DFT results

Within r²SCAN+rVV10, TaNb2Te6 (C2/m, #12) is found to have a mean net atomic charge of Ta from Bader analysis of 1.10 e, a mean net atomic charge of Nb from Bader analysis of 1.18 e and a mean net atomic charge of Te from Bader analysis of -0.58 e.

Within r2SCAN, NbPt2 (Immm, #71) is found to have a V/N of 15.8 Å3/atom. Experiment gives it a volume of 15.60 Å³/atom (diffraction).

CaYPdGa (Amm2, #38) was studied in r2SCAN, where its real relative permittivity (n² − k²) at 633 nm equals -7.4 and its imaginary relative permittivity (2nk) at 633 nm equals 13.

wurtzite ZnTe ((10-10) biaxial strain, ε = +0.75%) was studied in r2SCAN, where its lowest optical phonon frequency at Γ (imaginary shown as negative) equals 43.31 cm^-1, its average lattice thermal conductivity at 300 K equals 15.42 W/mK, its lattice contribution to the thermal conductivity normal to the c axis at 300 K equals 15.43 W/mK, its lattice thermal conductivity parallel to c (300 K) equals 15.39 W/mK and its κl,avg (300 K, no isotope scattering) equals 15.99 W/mK. Measurements on unstrained ZnTe (F-43m) find a thermal conductivity of 0.18 W/(cm K) (300 K, lattice part). Measurements on unstrained ZnTe (cubic, F-43m) find a thermal conductivity of 0.18 W/(cm K) (300 K).

Within PBEsol, BaCdAsF (P4/nmm) (+1.5% uniaxial strain along [001], other dimensions held) is found to have a computed Eg of 0.93 eV.

Within r²SCAN+rVV10 with HSE06 band edges, Li on the Hg site in HgCd3Te4 (P-43m, #215) (under the most favorable growth conditions for the defect) is found to have a formation energy for EF in the middle of the band gap of 0.28 eV.

VPt6In (P4/mmm, #123) was studied in r2SCAN, where its relative change in magnetic moment per unit volumetric strain, (dM/M)/(dV/V) equals 1.73 and its K equals 233 GPa.

Sc4CSe2 (Cmmm, #65) was studied in r2SCAN, where its G equals 50.4 GPa, its Young's modulus equals 122 GPa, its Poisson's ratio (μ) equals 0.21, its crystal density equals 4.01 g cm⁻³, its K equals 67.7 GPa and its elastic anisotropy (universal index) equals 0.56.

SnTeSe4 (C2/m, #12) was studied in r²SCAN+rVV10, where its number of 5s electrons per tin atom in filled states equals 1.3, its Sn 5s-band center vs. VBM (occupied states) equals -8.02 eV, its number of 5p electrons per tin atom in filled states equals 2.1, its number of 5s electrons per tellurium atom in filled states equals 2.0, its Te 5s-band center vs. VBM (occupied states) equals -11.52 eV and its number of 5p electrons per tellurium atom in filled states equals 3.2.

Within r²SCAN+rVV10, a-SnO2–Al2O3–In2O3 (85.7 mol% SnO2, 9.7 mol% Al2O3, 4.6 mol% In2O3) (remark: a learned potential made the glass) is found to have an electronic dielectric constant of 4.05 and an ε(0) of 13.4.

Ba2Mg16Ga (R3m, #160) was studied in r2SCAN, where its number of 5p electrons per barium atom in filled states equals 6.0, its centroid of the occupied Ba 5p PDOS (EF = 0) equals -13.73 eV, its number of 4s electrons per gallium atom in filled states equals 1.8, its centroid of the occupied Ga 4s PDOS (EF = 0) equals -5.70 eV, its number of 4p electrons per gallium atom in filled states equals 3.6 and its centroid of the occupied Ga 4p PDOS (EF = 0) equals -1.94 eV.

Ta3SBr7 (Cm, #8) (temperature: 300 K) was studied in r²SCAN+rVV10, where its phonon thermal conductivity in the a direction inside one 100 nm grain equals 3.5 W/mK, its phonon thermal conductivity in the b direction inside one 100 nm grain equals 3.5 W/mK and its c-axis lattice thermal conductivity of a single 100 nm grain equals 2.0 W/mK.

Zr3Zn2 (P42/mnm) was studied in r2SCAN, where its total magnetic moment per atom equals 0.33 μB per atom.

Within r²SCAN+rVV10, InGaSSe (P3m1, #156) ((0001) biaxial strain, ε = -1.5%) is found to have a computed Eg of 1.27 eV.

Mn2UPuO8 (Cmmm, #65) was studied in HSE06, where its computed single-spin-channel band gap equals 3.99 eV.

Electrons in NaBa4B3N6 (Im-3m) was studied in r²SCAN with spin–orbit coupling, where its thermopower at 300 K for a doping level of 1e+18 cm⁻³ equals -488 uV/K, its thermopower at 300 K for a doping level of 1e+19 cm⁻³ equals -305 uV/K, its thermopower at 300 K for a doping level of 1e+20 cm⁻³ equals -159 uV/K and its thermopower at 300 K for a doping level of 1e+21 cm⁻³ equals -58 uV/K.

Within r2SCAN, Ca3ZrSi2O9 (P2_1/c, #14) is found to have a root-mean-square displacement of Ca along one axis at 0 K of 0.048 angstrom, a root-mean-square displacement of Zr along one axis at 0 K of 0.034 angstrom, a root-mean-square displacement of Si along one axis at 0 K of 0.041 angstrom and a root-mean-square displacement of O along one axis at 0 K of 0.059 angstrom.

Ba2La2Sb3 (I213) was studied in r²SCAN+rVV10, where its crystal density equals 6.06 g cm⁻³, its energy relative to the most stable decomposition products equals 50 meV atom⁻¹, its cohesion energy equals 4.37 eV per atom and its density of states at the Fermi level equals 0.50 per eV per atom.

Within r2SCAN, ScFe4B (P6/mmm, #191) is found to have a magnetic polarization J of 1.30 T and an electron spin polarisation at εF of -10 %.

Within r²SCAN with HSE06 band edges, Dy on Cu's site in BaCu2O2 (I41/amd) (in the growth that favours it most) (remark: further charges may be stable) is found to have a defect formation energy of the +2 charge state for EF at the valence band edge of 0.48 eV, a defect formation energy of the +1 charge state for EF at the valence band edge of 2.17 eV and a defect formation energy of the 0 charge state for EF at the valence band edge of 4.23 eV.

Rb6KO4 (P63mc) was studied in r²SCAN+rVV10, where its mean net atomic charge of Rb from Bader analysis equals 0.78 e, its mean net atomic charge of K from Bader analysis equals 0.76 e and its mean net atomic charge of O from Bader analysis equals -1.36 e.

CoSc2RhTe2 (P-4m2, #115) was studied in r2SCAN, where its computed Eg^dir equals 0.96 eV.

LaAu4Al (Cmmm, #65) was studied in r2SCAN, where its unscreened Drude ħω_p equals 5.62 eV, its lowest unscreened intraband plasma energy over electric-field directions equals 4.83 eV, its lowest plasmon frequency equals 10.80 eV, its Q_LSP (−ε′/ε″) at 633 nm equals 0.91, its opaque-surface solar absorptance α_sol equals 33 % and its light transmittance τv of a 10 nm layer equals 43 %.

C6H9FO4 (P212121) (at 4 GPa) was studied in rVV10, where its V/N equals 7.4 Å3/atom. When C6H9FO4 (P212121) at ambient pressure is measured, the volume is 8.98 Å³/atom (150 K, diffraction).